When La8FeAg2 [C2/m] is calculated with DFT-r2SCAN, the density is 6.69 g cm⁻³.

When RhCoTeO6 [P-31c] is calculated with r2SCAN+U, the magnetisation μ0M is 0.47 T and the spin polarisation at the Fermi level is -100 %.

When the gold aluminum sulfide AuAlS2 [C2/c] is calculated with r2SCAN+rVV10 (remark: doubtful: it includes the strain energy of another functional's geometry), the formation energy is -0.9 eV atom⁻¹.

We ran BEEF-vdW on TcOF4 [C2/c] and found that its volume is 16 Å³/atom. In experiments on TcOF4 (P63/m), the volume is 15.43 Å³/atom (diffraction).

We ran r2SCAN+rVV10 on the cesium magnesium indium chloride CsMg2In2Cl7 [R32] and found that its density of states effective mass for electrons is 3.2 mₑ, its CB effective density of states at room temperature is 1.5e+20 cm⁻³, its energy offset of the second conduction band from the first is 0.65 eV, its effective hole mass is 2.4 mₑ, its density-of-states mass md* for holes is 2.1 mₑ and its effective density of states at the valence band edge at room temperature is 7.9e+19 cm⁻³.

We ran r2SCAN+rVV10 on the thallium plutonium titanium selenide Tl3Pu2TiSe6 [C2/m] and found that its theoretical E_gap is 0.6 eV.

We ran DFT-r2SCAN on the Zr-Al compound Zr3Al [Pmmn] and found that its product of resistivity and electron mean free path along the least favourable axis is 28.4 ×10⁻¹⁶ Ω m².

We ran DFT-r2SCAN on the cesium sodium lead fluoride Cs3NaPb2F9 [P-3m1] and found that its density of states at the Fermi energy is 0.23 per eV per atom.